First-principles data

Formula & Symmetry & Case & Functional & Remark & Result & observed \\
\hline
film of CaMoO$_4$(001) on Si(110), fit 3 & - & - & r2SCAN+rVV10 & - & work of separation 1.25 J/m²; shortest distance across 1.70 Å; interface dipole -0.784 eV & - \\
tetragonal ScTa$_2$Ga$_4$ & I4/mmm & - & r2SCAN meta-GGA & - & elastic constant (C11) 216 GPa; elastic constant (C12) 117 GPa; elastic constant (C13) 75.5 GPa; elastic constant (C33) 277 GPa; elastic constant (C44) 70.9 GPa; elastic constant (C66) 135 GPa & - \\
orthorhombic TiTaCu$_5$Pt & Pmm2 & ε$_{biax}$ = -3.6% in the (001) plane & r2SCAN meta-GGA & - & longest distance from Ta to its first shell of neighbours 2.801 Å; strain normal to the (001) plane 4.221 % & - \\
Mg3PdCu2In3 & P-62m & - & r2SCAN meta-GGA & - & states at the Fermi level 0.32 per eV per atom & - \\
tetragonal YbZn$_{11}$ & I4$_1$/amd & gold incorporated on the zinc sublattice (site 1 of 3), 1-in-22 replacement & r2SCAN meta-GGA & doubtful: the average over energy may be far from the value at the Fermi level itself, and can even change the other way & density of states within about 0.4 eV of the Fermi level 1.105 states/eV per atom & - \\
Al2O3 & Pbca & - & HSE06 hybrid DFT & - & theoretical band gap 7.67 eV & Al2O3 (R-3c): band gap = 8.8 eV \\
monoclinic NH$_4$CaBr$_3$ & P2$_1$ & - & r2SCAN+rVV10 & - & mean Bader charge (Ca) 1.57 e; mean Bader charge (N) -1.15 e; mean Bader charge (H) 0.48 e; mean Bader charge (Br) -0.79 e & - \\
Mg2Cd5STe6 & R3m & - & B3LYP+SOC & - & volume 34.8 Å³/atom & - \\
monoclinic MnHfO$_4$ & P2/c & - & r2SCAN+U & - & field gradient Vzz (Mn) 2.22 ×10²¹ V/m²; field gradient's asymmetry (Mn) 0.07; quadrupole coupling size (Mn) 17.7 MHz; highest NQR line (Mn) 5.31 MHz; field gradient Vzz (Hf) -27.6 ×10²¹ V/m²; field gradient's asymmetry (Hf) 0.67 & - \\
MnRuRhSb & F-43m & neutral Rh vacancy, Rh-rich & r2SCAN meta-GGA & - & unrelaxed formation energy 1.13 eV; change of net moment -2.9 μB & - \\
rhombohedral barium fluorotitanate (BaTiF$_6$) & R$\bar{3}$m & yttrium incorporated on the barium sublattice & HSE06 hybrid DFT & further charges may be stable & transition level above valence band (+1/0) 5.35 eV; transition level below conduction band (+1/0) 1.36 eV & - \\
monoclinic Li$_2$UGeTe$_4$ & P2/m & - & r2SCAN+rVV10 & - & formation energy -0.79 eV/atom & - \\